With r2SCAN, we obtain for HfTiO4 (space group I-4m2) a cohesive energy including spin-orbit coupling of 7.19 eV/atom. With HSE06, we obtain for LiHoPd6O8 (space group Pm-3) (remark: 4f levels left out) a calculated bandgap of 0.47 eV. With r2SCANh, we obtain for orthorhombic Li2NiO2 a volume per atom of 9.1 Å^3/atom. Experiment gives it a volume of 9.39 Å³/atom (diffraction). With optB86b-vdW, we obtain for SnSi2As3 (space group C2/m) a formation energy of -0.02 eV/atom. With PET-OMAD-S (machine-learned potential), we obtain for LiBeP (space group P4/nmm) a mean phonon thermal conductivity κ_ph at a temperature of 300 K of 10.28 W/m-K, a κ_ph(300 K) perpendicular to the c axis of 12.57 W/m-K, a c-axis lattice thermal conductivity at 300 K of 5.705 W/m-K and an isotropic average of the lattice thermal conductivity tensor at 300 K in the absence of isotopic disorder of 10.40 W/m-K. With r2SCAN, we obtain for BaCa2ZnF8 (space group P-1) a 5p-projected electron count per Ba site in the occupied bands of 5.9, an occupied Ba 5p band centre relative to the VBM of -9.02 eV, a 3d-projected electron count per Zn site in the occupied bands of 9.9, an occupied Zn 3d band centre relative to the VBM of -3.11 eV, a 2p-projected electron count per F site in the occupied bands of 5.8 and an occupied F 2p band centre relative to the VBM of -1.93 eV. Calculations on P4/nmm BiOI(001) on P-4m2 AlInAs2(100) [zincblende (110)] with r2SCAN+rVV10 yield an interface separation energy of 0.251 J/m², a shortest interatomic distance across the interface of 3.61 Å and a potential step due to the interface dipole of -0.332 eV. Calculations on Fr3Cu2Cl6 (space group I4/mmm) with r2SCAN+rVV10 yield an average net Bader charge per Fr atom of 0.87 e, an average net Bader charge per Cu atom of 0.84 e and an average net Bader charge per Cl atom of -0.72 e. With HSE06, we obtain for V2Fe (space group P-3m1) a formation energy of 0.16 eV/atom. Calculations on Ca6Ag5Sb (space group Immm) with r2SCAN yield an ε″ (interband, 3 eV) of 5.6 and an ε″ (interband, 5 eV) of 3.9. Calculations on Na2V2Br5Cl (space group Amm2) with r2SCAN (remark: not the ground state) yield a lowest zone-center optical phonon frequency (negative if imaginary) of -63.26 cm⁻¹. Calculations on Na2Ru(OH)6 (space group P-3) with r2SCAN+rVV10 yield an electron effective mass m_n* (density of states) of 13 m₀, a 300 K effective density of conduction-band states N_C of 1.1e+21 per cm³, a spacing of the two lowest conduction bands in the spin channel of the CBM of 0.00 eV, a m_h of 13 m₀, a valence band DOS mass of 13 m₀ and a N_v at 300 K of 1.2e+21 per cm³. Calculations on Sr2Rh4ZnAs3 (space group P-4m2) with r2SCAN yield an ε″ (interband, 3 eV) of 8.4 and an ε″ (interband, 5 eV) of 5.2. With r2SCAN, we obtain for Zr2Ir2Al (space group Immm) a C44 of 32.5 GPa, a C55 of 50.3 GPa and a C66 of 43.7 GPa. Calculations on Re3S2SeTe3 (space group Cm) (at 6 GPa) with optB88-vdW yield a density of states within about 0.2 eV of the Fermi energy of 0.461 states/eV per atom. Calculations on the Rh(111)/1L MoS2 junction with r2SCAN+rVV10 yield a rigid work of separation of 1.532 J/m², an out-of-plane spacing between the 2D layer and the electrode of 2.215 Å, a work function Φ of the contact of 5.268 eV and a ΔE_vac on adding the sheet of -0.238 eV. Calculations on Nb2Au (space group I4/mcm) with PBEsol yield a density of states within about 0.2 eV of the Fermi energy of 0.913 states/eV per atom, a Hill-averaged shear modulus G_H of 78.77 GPa, an aggregate Young's modulus Y (VRH) of 208.8 GPa, a C11 of 289.2 GPa, a C12 of 161.2 GPa and a C13 of 143.3 GPa. Calculations on HfCrSi (space group Pnma) with r2SCAN yield an average frequency weighted by the Hf partial VDOS of 126 cm⁻¹, an average frequency weighted by the Cr partial VDOS of 214 cm⁻¹ and an average frequency weighted by the Si partial VDOS of 336 cm⁻¹. With r2SCAN, we obtain for HfPt7Si2 (space group I4/mmm) an unscreened free-electron (Drude) plasma energy of 4.51 eV, a lowest bare plasma energy over all polarisations of 3.98 eV, an energy of the lowest plasmon mode of 17.95 eV, a solar-weighted absorptance of an optically thick sample of 45 %, a daylight transmission at 10 nm thickness of 15 % and a width of the hyperbolic frequency range of 0.00 eV. Calculations on KNaTaCl6 (space group P-31c) with r2SCAN+rVV10 yield an effective hole mass parallel to the ab plane of 5.4 m₀ and a hole effective mass along the c axis of 7.1 m₀. Calculations on CoGe2(110) (Cmce) on an InGaP2(100) (P-4m2) [zincblende (110)] substrate with r2SCAN+rVV10 with HSE06 band edges (remark: this method failed a lab check: a barrier's change between two metals on one substrate) yield an n-SBH of 0.83 eV and a p-SBH of 0.95 eV. Calculations on Cd2Cu5S7 (space group R3m) with r2SCAN yield a density of states within about 0.4 eV of the Fermi energy of 0.714 states/eV per atom. With r2SCAN, we obtain for ThNBr (space group P4/nmm) a highest zone-center phonon frequency of the computed cell of 672.3 cm⁻¹. With r2SCAN + SOC, we obtain for CsRb2H3 (space group P-3m1) a SOC-induced valence-band spin splitting of 0.00 meV, an α (VB spin splitting) of 0.00 eV Å, a spin-splitting energy ΔE (CB) of 0.00 meV and a conduction-band spin-splitting coefficient α of 0.00 eV Å. Calculations on the (11-1) SrSiS3 surface (space group C2/m) (terminated by S over S and SiS, from the bulk band edges) with r2SCAN yield a CBM depth below vacuum of 3.23 eV. Calculations on O-site F in beta-Li3PO4 (space group Pmn21) (site 2a at 0 0.82 0.83) with r2SCAN with HSE06 band edges (remark: further charges may be stable) yield a no-phonon line energy for hole trapping by the defect in charge state -1 of 5.06 eV, a lattice reorganization energy λ (h⁺ capture, initial q = -1) of 2.08 eV, a mean phonon energy ħω for hole capture at q = -1 of 75 meV, a classical barrier for nonradiative hole capture in charge state -1 of 1.06 eV, a peak photon energy emitted if hole capture by the -1 charge state is radiative of 2.97 eV and an emission FWHM at 300 K for hole capture in charge state -1 of 0.98 eV. Calculations on Ba2BiTaO6 (space group C2/m) with rev-vdW-DF2 yield a volume per atom of 16.1 Å^3/atom. With r2SCAN+DMFT at 600 K with a fixed double counting, we obtain for NbFe2 (space group Fd-3m) (double counting: fixed, bands: r2scan, kelvin: 600) a relative DMFT spectral weight of the magnetic ions at the poorer gap edge (taken as 0 for no gap or a gap set by a wide band) of 0.00 %. With RPA+ on r2SCAN's orbitals, we obtain for F migration by the vacancy mechanism in LiF (rock-salt, charge +1) an energy barrier of the shortest elementary jump (2.82 Å) of 0.85 eV. With a hybrid's calculation of manganese's light (HSE06 ΔSCF on r2SCAN+U's structure, scaled to measurement), we obtain for Mg4ZnSe5 (space group Cmc21) (ion: Mn2+) a Mn²⁺ emission energy of 2.219 eV. Calculations on CsFeScTe3 (space group P21/m) with r2SCAN+rVV10 shifted to the HSE06 gap yield a calculated absorption onset relative to the band gap of 0.45 eV, a direct absorption onset at α = 10 μm⁻¹ of 1.63 eV, a direct-transition absorption coefficient α(589 nm) of 13 per μm and an ideal solar conversion efficiency of a 0.5 micron thick PV cell without phonon-assisted absorption of 20.6 %. Calculations on eta-Ti3NiAl2O with r2SCAN yield a Δ_SC of 0.079 meV, a London length λ_L of 130 nm, a ξ of 330 nm, an electronic heat capacity coefficient renormalised by electron-phonon coupling of 12 mJ/(K² mol of formula units), a Fermi-level density of states g(E_F) summed over spin of 0.53 per eV per atom and a plasma frequency ω_p of 1.8 eV.